La2RhGe3 [P6/mmm] by r2SCAN -> unscreened Drude ħω_p 2.74 eV, unscreened plasma energy (minimum over polarisation directions) 2.50 eV, lowest bulk plasmon energy 13.36 eV, solar absorptivity of the opaque material 50 %, T_lum (film thickness 10 nm) 26 %, width of the energy range where the principal components of Re ε differ in sign 0.00 eV
AlAuSr [P-6m2, no. 187] by r2SCAN -> unscreened Drude ħω_p 5.56 eV, unscreened plasma energy (minimum over polarisation directions) 4.94 eV, lowest bulk plasmon energy 3.43 eV, transparency bandwidth above the plasmon resonance 0.00 eV, quasi-static Q_LSPR (−ε1/ε2) at 633 nm 1.3, solar absorptivity of the opaque material 30 %
AuSn2As [R-3m] by r2SCAN -> unscreened Drude ħω_p 7.37 eV, unscreened plasma energy (minimum over polarisation directions) 7.28 eV, lowest bulk plasmon energy 15.56 eV, quasi-static Q_LSPR (−ε1/ε2) at 633 nm 0.91, solar absorptivity of the opaque material 20 %, T_lum (film thickness 10 nm) 13 %
ordered Ba0.5Sr0.5Cu5 [Pmmm, no. 47] by r2SCAN -> unscreened Drude ħω_p 4.40 eV, unscreened plasma energy (minimum over polarisation directions) 3.41 eV, lowest bulk plasmon energy 7.03 eV, quasi-static Q_LSPR (−ε1/ε2) at 633 nm 0.75, solar absorptivity of the opaque material 31 %, T_lum (film thickness 10 nm) 39 %
Zn2Rh3Sc [P-3m1, no. 164] by r2SCAN -> unscreened Drude ħω_p 5.46 eV, unscreened plasma energy (minimum over polarisation directions) 5.20 eV, lowest bulk plasmon energy 13.51 eV, solar absorptivity of the opaque material 43 %, T_lum (film thickness 10 nm) 26 %, width of the energy range where the principal components of Re ε differ in sign 0.00 eV
ZnPd4La2As3 [P-4m2, no. 115] by r2SCAN -> unscreened Drude ħω_p 3.69 eV, unscreened plasma energy (minimum over polarisation directions) 2.80 eV, lowest bulk plasmon energy 13.11 eV, solar absorptivity of the opaque material 48 %, T_lum (film thickness 10 nm) 36 %, width of the energy range where the principal components of Re ε differ in sign 0.00 eV
AlZn2Ti2 [Cmmm, no. 65] by r2SCAN -> unscreened Drude ħω_p 3.39 eV, unscreened plasma energy (minimum over polarisation directions) 2.62 eV, lowest bulk plasmon energy 15.73 eV, solar absorptivity of the opaque material 43 %, T_lum (film thickness 10 nm) 25 %, width of the energy range where the principal components of Re ε differ in sign 0.00 eV
GaRuMnMg [F-43m, no. 216] by r2SCAN -> unscreened Drude ħω_p 4.35 eV, lowest bulk plasmon energy 17.51 eV, solar absorptivity of the opaque material 43 %, T_lum (film thickness 10 nm) 21 %, ⟨ε2^inter⟩ (800–2500 nm) 25
Ga4Cu3IrSr2 [P-4m2, no. 115] by r2SCAN -> unscreened Drude ħω_p 4.66 eV, unscreened plasma energy (minimum over polarisation directions) 3.04 eV, lowest bulk plasmon energy 13.10 eV, quasi-static Q_LSPR (−ε1/ε2) at 633 nm 0.97, solar absorptivity of the opaque material 31 %, T_lum (film thickness 10 nm) 35 %
ordered CaIr2Ga1.5Al0.5 [P-4m2, no. 115] by r2SCAN -> unscreened Drude ħω_p 3.90 eV, unscreened plasma energy (minimum over polarisation directions) 2.63 eV, lowest bulk plasmon energy 14.84 eV, quasi-static Q_LSPR (−ε1/ε2) at 633 nm 0.07, solar absorptivity of the opaque material 40 %, T_lum (film thickness 10 nm) 21 %
Cu6Pt2Pd3 [R-3m, no. 166] by r2SCAN -> unscreened Drude ħω_p 6.35 eV, unscreened plasma energy (minimum over polarisation directions) 4.59 eV, quasi-static Q_LSPR (−ε1/ε2) at 633 nm 0.75, solar absorptivity of the opaque material 28 %, T_lum (film thickness 10 nm) 27 %, width of the energy range where the principal components of Re ε differ in sign 0.00 eV
YPt4Cu [F-43m] by r2SCAN -> unscreened Drude ħω_p 5.11 eV, solar absorptivity of the opaque material 36 %, T_lum (film thickness 10 nm) 18 %, ⟨ε2^inter⟩ (800–2500 nm) 38
tetragonal BaNi2As2 [I4/mmm] by r2SCAN -> unscreened Drude ħω_p 4.56 eV, unscreened plasma energy (minimum over polarisation directions) 2.79 eV, lowest bulk plasmon energy 12.85 eV, solar absorptivity of the opaque material 48 %, T_lum (film thickness 10 nm) 48 %, width of the energy range where the principal components of Re ε differ in sign 0.00 eV [measured: plasma energy = 4.67 eV (single crystal, in the basal plane, 300 K, reflectance)]
AuFeLa2C [P4/mmm, no. 123] by r2SCAN -> unscreened Drude ħω_p 2.62 eV, unscreened plasma energy (minimum over polarisation directions) 2.54 eV, lowest bulk plasmon energy 12.10 eV, quasi-static Q_LSPR (−ε1/ε2) at 633 nm 0.06, solar absorptivity of the opaque material 47 %, T_lum (film thickness 10 nm) 31 %
SrZnIn3 [I4mm] by r2SCAN -> unscreened Drude ħω_p 4.84 eV, unscreened plasma energy (minimum over polarisation directions) 2.87 eV, lowest bulk plasmon energy 11.11 eV, quasi-static Q_LSPR (−ε1/ε2) at 633 nm 0.14, solar absorptivity of the opaque material 37 %, T_lum (film thickness 10 nm) 17 %
Re2ThLa2N6 [I4/mmm, no. 139] by r2SCAN -> unscreened Drude ħω_p 4.63 eV, unscreened plasma energy (minimum over polarisation directions) 1.09 eV, lowest bulk plasmon energy 14.29 eV, solar absorptivity of the opaque material 54 %, T_lum (film thickness 10 nm) 58 %, width of the energy range where the principal components of Re ε differ in sign 0.76 eV